BaHg in Pm-3m / PBEsol / average linear CTE at 300 K: 21.32 ppm/°C / Grüneisen parameter at 300 K: 1.525 / C_p at 300 K: 52.00 J/(mol K) / entropy (298.15 K): 119.00 J/(mol K)
tetragonal In2Ga2AlAs5 in I-4m2 / r²SCAN / average linear CTE at 300 K: 4.975 ppm/°C / Grüneisen parameter at 300 K: 0.644 / C_p at 300 K: 232.7 J/(mol K) / entropy (298.15 K): 342.6 J/(mol K)
tetragonal yttrium vanadate (YVO4) in I4_1/amd / r²SCAN / average linear CTE at 300 K: 3.812 ppm/°C / Grüneisen parameter at 300 K: 0.690 / C_p at 300 K: 110.76 J/(mol K) / entropy (298.15 K): 113.04 J/(mol K); vs lab value: linear thermal expansion coefficient = 7.3 10⁻⁶/K, heat capacity = 115 J/(mol K) (zircon, 298 K)
chalcopyrite copper thiogallate (CuGaS2) / PBEsol / average linear CTE at 300 K: 7.546 ppm/°C / Grüneisen parameter at 300 K: 0.967 / C_p at 300 K: 90.12 J/(mol K) / entropy (298.15 K): 117.52 J/(mol K); vs lab value: linear thermal expansion coefficient = 7.7 10⁻⁶/K, heat capacity = 89.2 J/(mol K) (single crystal)
P-Ti3AlC / r²SCAN / average linear CTE at 300 K: 6.262 ppm/°C / Grüneisen parameter at 300 K: 1.281 / C_p at 300 K: 104.35 J/(mol K) / entropy (298.15 K): 108.35 J/(mol K)
zinc blende SiGe, at 6 gigapascals / r²SCAN / average linear CTE at 300 K: 2.614 ppm/°C / Grüneisen parameter at 300 K: 0.496 / C_p at 300 K: 41.94 J/(mol K) / entropy (298.15 K): 47.58 J/(mol K)
tetragonal Cd2SiGeP4 in I-4 / r²SCAN / average linear CTE at 300 K: 4.972 ppm/°C / Grüneisen parameter at 300 K: 0.709 / C_p at 300 K: 174.48 J/(mol K) / entropy (298.15 K): 224.88 J/(mol K)
cubic CaSn3Te4 in Pm-3m / PET-OMAD-S (machine-learned potential) / average linear CTE at 300 K: 20.52 ppm/°C / Grüneisen parameter at 300 K: 1.906 / C_p at 300 K: 202.88 J/(mol K) / entropy (298.15 K): 386.64 J/(mol K)
NiSc in Pm-3m / PBEsol / average linear CTE at 300 K: 12.22 ppm/°C / Grüneisen parameter at 300 K: 1.667 / C_p at 300 K: 49.02 J/(mol K) / entropy (298.15 K): 68.78 J/(mol K)
orthorhombic MgGePN in I2_12_12_1 / r²SCAN / average linear CTE at 300 K: 5.145 ppm/°C / Grüneisen parameter at 300 K: 0.695 / C_p at 300 K: 80.36 J/(mol K) / entropy (298.15 K): 82.40 J/(mol K)
Be2PN3 in Cmc21 / PET-OMAD-S (machine-learned potential) / average linear CTE at 300 K: 3.833 ppm/°C / Grüneisen parameter at 300 K: 0.953 / C_p at 300 K: 75.24 J/(mol K) / entropy (298.15 K): 40.866 J/(mol K); vs lab value: linear thermal expansion coefficient = 6.57 10⁻⁶/K (323 to 1173 K, high-temperature powder X-ray diffraction)
anatase (titanium(IV) oxide) (TiO2) / r²SCAN / average linear CTE at 300 K: 4.674 ppm/°C / Grüneisen parameter at 300 K: 0.991 / C_p at 300 K: 55.38 J/(mol K) / entropy (298.15 K): 49.44 J/(mol K); vs lab value: linear thermal expansion coefficient = 10.2 10⁻⁶/K (anatase, polycrystal), heat capacity = 56.7 J/(mol K) (anatase, 298 K), standard entropy = 50 J/(mol K) (anatase, 298.15 K); TiO2 (rutile, P42/mnm): Grüneisen parameter = 1.657 (298 K, thermal, from Hill average bulk modulus, resonance)
tetragonal LaY in P4/mmm / PBEsol / average linear CTE at 300 K: 8.886 ppm/°C / Grüneisen parameter at 300 K: 0.702 / C_p at 300 K: 51.48 J/(mol K) / entropy (298.15 K): 100.54 J/(mol K)
PdPt2Te6 in R-3 / PET-OMAD-S (machine-learned potential) / average linear CTE at 300 K: 16.85 ppm/°C / Grüneisen parameter at 300 K: 2.096 / C_p at 300 K: 224.82 J/(mol K) / entropy (298.15 K): 372.69 J/(mol K)
orthorhombic aluminum monophosphide (AlP) in Cmc2_1 / PBEsol / average linear CTE at 300 K: 2.324 ppm/°C / Grüneisen parameter at 300 K: 0.361 / C_p at 300 K: 41.32 J/(mol K) / entropy (298.15 K): 43.04 J/(mol K); vs lab value: AlP (zinc blende, F-43m): linear thermal expansion coefficient = 4.5 10⁻⁶/K, standard entropy = 47 J/(mol K) (298 K); AlP (zincblende, F-43m): heat capacity = 42 J/(mol K) (298.15 K)
face-centered cubic platinum (Pt) / PBEsol / average linear CTE at 300 K: 8.270 ppm/°C / Grüneisen parameter at 300 K: 2.572 / C_p at 300 K: 25.79 J/(mol K) / entropy (298.15 K): 40.69 J/(mol K); vs lab value: linear thermal expansion coefficient = 8.9 10⁻⁶/K (298 K, bulk), Grüneisen parameter = 2.54 (derived from expansion, compressibility and heat capacity), heat capacity = 26.4 J/(mol K) (1858 data), standard entropy = 9.95 cal/(mol K) (Ag type (fcc), 298 K)
w-BN in P63mc / PET-OMAD-S (machine-learned potential) / average linear CTE at 300 K: 1.745 ppm/°C / Grüneisen parameter at 300 K: 0.794 / C_p at 300 K: 17.100 J/(mol K) / entropy (298.15 K): 7.284 J/(mol K); vs lab value: linear thermal expansion coefficient = 2.7 10⁻⁶/K (wurtzite (w-BN)), heat capacity = 16.45 J/(mol K) (w-BN, wurtzite, 298.15 K, adiabatic calorimetry); BN (phase not stated): standard entropy = 14.81 J/(mol K) (298.15 K)
monoclinic cadmium carbodiimide (CdCN2) in C2/m / PBEsol / average linear CTE at 300 K: 10.25 ppm/°C / Grüneisen parameter at 300 K: 1.254 / C_p at 300 K: 70.76 J/(mol K) / entropy (298.15 K): 84.60 J/(mol K)
ScPd in Pm-3m / PBEsol / average linear CTE at 300 K: 13.44 ppm/°C / Grüneisen parameter at 300 K: 2.161 / C_p at 300 K: 50.04 J/(mol K) / entropy (298.15 K): 79.92 J/(mol K)
NiPd3Si8 in Pm-3m / r²SCAN / average linear CTE at 300 K: 10.57 ppm/°C / Grüneisen parameter at 300 K: 1.822 / C_p at 300 K: 274.4 J/(mol K) / entropy (298.15 K): 320.0 J/(mol K)
face-centered cubic metallic rhodium (Rh) / PET-OMAD-S (machine-learned potential) / average linear CTE at 300 K: 8.358 ppm/°C / Grüneisen parameter at 300 K: 2.391 / C_p at 300 K: 23.82 J/(mol K) / entropy (298.15 K): 29.75 J/(mol K); vs lab value: linear thermal expansion coefficient = 8.5 10⁻⁶/K (fcc, 293 to 373 K), Grüneisen parameter = 2.3 (close-packed), heat capacity = 25.3 J/(mol K) (293 K), standard entropy = 31.6 J/(mol K) (298.15 K)
CsCl-type caesium iodide (CsI) in Pm-3m, at 2 gigapascals / LDA / average linear CTE at 300 K: 23.40 ppm/°C / Grüneisen parameter at 300 K: 1.792 / C_p at 300 K: 51.28 J/(mol K) / entropy (298.15 K): 108.68 J/(mol K); vs lab value: CsI (B2, Pm-3m) at ambient pressure: standard entropy = 123.1 J/(mol K) (298.15 K); CsI (CsCl type, Pm-3m) at ambient pressure: linear thermal expansion coefficient = 48.6 10⁻⁶/K, Grüneisen parameter = 2.01 (270 K, thermal expansion); CsI (Pm-3m) at ambient pressure: heat capacity = 52.8 J/(mol K) (298 K)
B3 magnesium selenide (MgSe), at 1 gigapascals / PET-OMAD-S (machine-learned potential) / average linear CTE at 300 K: 5.386 ppm/°C / Grüneisen parameter at 300 K: 0.544 / C_p at 300 K: 46.08 J/(mol K) / entropy (298.15 K): 69.14 J/(mol K); vs lab value: MgSe (phase not stated) at ambient pressure: standard entropy = 62.8 J/(mol K) (298 K); MgSe (rock salt, Fm-3m) at ambient pressure: heat capacity = 47.98 J/(mol K) (298 K)
cubic Mg4Cu3AgSb4 in P-43m / PET-OMAD-S (machine-learned potential) / average linear CTE at 300 K: 17.99 ppm/°C / Grüneisen parameter at 300 K: 1.845 / C_p at 300 K: 293.5 J/(mol K) / entropy (298.15 K): 427.2 J/(mol K)
CoPtSi4 in P4/mmm / PBEsol / average linear CTE at 300 K: 8.332 ppm/°C / Grüneisen parameter at 300 K: 1.721 / C_p at 300 K: 131.28 J/(mol K) / entropy (298.15 K): 138.06 J/(mol K)
rhombohedral MgZrN2 in R-3m / PBEsol / average linear CTE at 300 K: 9.036 ppm/°C / Grüneisen parameter at 300 K: 1.807 / C_p at 300 K: 77.56 J/(mol K) / entropy (298.15 K): 66.72 J/(mol K)
Mg2PN3 in Cmc21 / PET-OMAD-S (machine-learned potential) / average linear CTE at 300 K: 4.105 ppm/°C / Grüneisen parameter at 300 K: 0.747 / C_p at 300 K: 97.20 J/(mol K) / entropy (298.15 K): 77.34 J/(mol K)
1T-palladium ditelluride (PdTe2) / PBEsol / average linear CTE at 300 K: 12.14 ppm/°C / Grüneisen parameter at 300 K: 1.454 / C_p at 300 K: 74.73 J/(mol K) / entropy (298.15 K): 123.45 J/(mol K); vs lab value: linear thermal expansion coefficient = 30 10⁻⁶/K (Cd(OH)2 (C6) type, along c, 293 to 557 K, high-temperature X-ray diffraction), heat capacity = 18.31 cal/(mol K) (298 K), standard entropy = 126.6 J/(mol K) (hexagonal, 298 K)
hexagonal vanadium(II) sulfide (VS) in P-6m2 / PET-OMAD-S (machine-learned potential) / average linear CTE at 300 K: 8.890 ppm/°C / Grüneisen parameter at 300 K: 1.669 / C_p at 300 K: 42.44 J/(mol K) / entropy (298.15 K): 38.74 J/(mol K); vs lab value: VS (phase not stated): standard entropy = 60.7 J/(mol K) (298 K)
δ-tungsten mononitride (WN) / r²SCAN / average linear CTE at 300 K: 9.511 ppm/°C / Grüneisen parameter at 300 K: 3.321 / C_p at 300 K: 43.50 J/(mol K) / entropy (298.15 K): 51.00 J/(mol K)
tetragonal Ni2PdSn in P4/mmm / r²SCAN / average linear CTE at 300 K: 12.44 ppm/°C / Grüneisen parameter at 300 K: 2.306 / C_p at 300 K: 98.68 J/(mol K) / entropy (298.15 K): 137.48 J/(mol K)
BiScO3 in R3c / r²SCAN / average linear CTE at 300 K: 5.889 ppm/°C / Grüneisen parameter at 300 K: 0.654 / C_p at 300 K: 102.60 J/(mol K) / entropy (298.15 K): 115.85 J/(mol K)